DFT results

Q: What does DFT (PBEsol) give for fcc Li?
A: The volume per atom is 20.1 Å³ per atom.
Measurements on it find a volume of 21.35 Å³/atom (diffraction).